Calculated properties

According to r2SCAN+U, the scandium vanadium oxide ScV3O9 (space group C2/m, no. 12) has a magnetization M of 0.00 μ_B/atom.
According to DFT (r2SCAN), Ba2B2O5 (space group P21/c, no. 14) has a theoretical VBM–CBM gap of 4.59 eV.
At the DFT (r2SCAN) level, Sc2Pd2Ag (space group P4/mbm) shows a main component V_zz of the EFG tensor at Sc of 2.36 ×10²¹ V/m², an EFG asymmetry parameter η at the Sc site of 0.19, a Sc quadrupolar coupling constant C_Q (absolute value) of 12.5 MHz, a highest zero-field quadrupole resonance frequency of the Sc nuclei of 2.68 MHz, a main component V_zz of the EFG tensor at Pd of 7.42 ×10²¹ V/m² and an EFG asymmetry parameter η at the Pd site of 0.48.
According to r2SCAN+rVV10, the thallium cerium cadmium telluride TlCeCdTe3 (space group Cmcm, no. 63) has an enthalpy of formation of -0.99 eV/atom.
At the hybrid DFT (HSE06) level, chalcopyrite InCuTe2 shows a theoretical smallest direct gap of 1.03 eV, a mass density of 5.89 g/cm³ and an E_hull (compound itself excluded from the hull) of -65 meV atom⁻¹. As measured, InCuTe2 (I-42d) has a band gap of 0.96 eV and a density of 6.1 g/cm³ (chalcopyrite).
At the DFT (r2SCAN) level, tetragonal Mo2N shows a N quadrupolar coupling constant C_Q (absolute value) of 0.490 MHz and a highest zero-field quadrupole resonance frequency of the N nuclei of 0.367 MHz.
According to HSE06+SOC, conduction-band electrons in copper gold gallium sulfide CuAuGa2S4 (space group I-4, no. 82) has a Seebeck coefficient α for a doping density of 1e+18/cm³ at 300 K of -266 uV/K, a Seebeck coefficient α for a doping density of 1e+19/cm³ at 300 K of -102 uV/K and a Seebeck coefficient α for a doping density of 1e+20/cm³ at 300 K of -27 uV/K.
At the DFT (r2SCAN) level, Pd48GeP15 (space group Cm, no. 8) shows a magnetization M of 0.00 μ_B/atom.